Calculated properties

- CoCl2, sheet: r2SCAN meta-GGA electron affinity 5.28 eV
- trigonal Nb2TiC3 (P-3m1, No. 164): r2SCAN meta-GGA volume 10.9 Å³/atom
- tetragonal NaMnN2 (I-42d, No. 122): r2SCAN meta-GGA density 3.45 g/cm³, cohesive energy 3.77 eV/atom, states at Fermi level 0.27 per eV per atom
- tetragonal MgPd5Si (P4/mmm, No. 123): r2SCAN meta-GGA formation energy -0.60 eV/atom
- hexagonal La2NiGa3 (P6/mmm, No. 191): r2SCAN meta-GGA formation energy -0.65 eV/atom
- orthorhombic AgCu5Sn2 (Pmm2, No. 25): AM05 (remark: doubtful: it includes the strain energy of another functional's geometry) formation energy 0.01 eV/atom
- cubic Hf3Al (Pm-3m, No. 221), (110) facet: DFT (PBE) work function 3.90 eV
- NbMoN (P3m1): r2SCAN meta-GGA bulk modulus 261 GPa
- orthorhombic ordered Sc0.625In0.375N (Cmm2, No. 35): AM05 calculated band gap 1.36 eV
- monoclinic W2MoS3Se3 (Cm, No. 8), 2D slab, 1-layer: MACE-MPA-0+D3(BJ) (machine-learned potential) cleavage energy 0.52 J/m2
- Rb3Ge2I2Br5 (Fmm2): r2SCAN+rVV10 volume 36.2 Å³/atom
- c-BAs, -1.2% (111) biaxial strain: r2SCAN meta-GGA volume 13.4 Å³/atom; vs experiment: unstrained BAs (F-43m): volume = 13.63 Å³/atom (diffraction)
- rhombohedral EuTh2MgP4 (R-3m, No. 166): r2SCAN meta-GGA density 6.48 g/cm³, energy above competing phases 48 meV/atom, cohesive energy 5.11 eV/atom, states at Fermi level 0.38 per eV per atom
- α-Ta2C: r2SCAN meta-GGA formation energy -0.73 eV/atom; vs experiment: formation enthalpy = -210 kJ/mol (298.15 K)
- monoclinic ReIrSi2 (P21, No. 4): a learned potential, quasi-harmonic to first order, on a structure that the potential relaxed and DFT didn't mean linear thermal expansion at 300 K by a learned potential 4.6 10⁻⁶/K, mean linear thermal expansion from 300 to 1000 K by a learned potential 5.0 10⁻⁶/K, mean Grüneisen parameter at 300 K by a learned potential 1.12, thermal pressure coefficient at 300 K by a learned potential 2.99 MPa/K
- tetragonal WMoAgAl5 (P4/mmm, No. 123): DFT (PBEsol) elastic constant C44 95.74 GPa, Poisson's ratio (Hill average) 0.246, longitudinal speed of sound in a polycrystal 6.272 km/s, transverse speed of sound in a polycrystal 3.640 km/s, elastic Debye temperature 485.8 K
- trigonal MnTiAsBi (P3m1, No. 156): DFT (PBE) net magnetic moment 0.87 μB/atom
- cubic K2PtBr6 (Fm-3m): r2SCAN meta-GGA density 4.47 g/cm³, energy above competing phases -86 meV/atom, cohesive energy 2.86 eV/atom; vs experiment: density = 4.66 g/cm³ (297 K)
- hexagonal ordered K0.5Na0.5Te (P63/mmc, No. 194): r2SCAN+rVV10 net magnetic moment 0.00 μB/atom
- hexagonal HfMoP (P-62m, No. 189), (10-10) facet, 18.0 Å thick film: DFT (PBE) work function 3.89 eV
- Ce2TeI2, 2D slab, bilayer, 0° twist, I atop Te: PBE+D3(BJ) density of states within about 0.2 eV of the Fermi level 2.595 states/eV per atom, spin polarisation near the Fermi level 80.92 %, largest spin moment on one atom 1.035 μB, binding energy of the two layers 0.267 J/m²
- LiAg2AuCl6 (P-1): r2SCAN+rVV10 net magnetic moment 0.00 μB/atom
- LaI2Br (Cmcm): DD-r2SCANH with spin-orbit coupling excess of the least direct gap over the band gap by DD-r2SCANH 0.20 eV
- hexagonal NaCuMnTe2 (P63/mmc, No. 194): r2SCAN meta-GGA volume 25.6 Å³/atom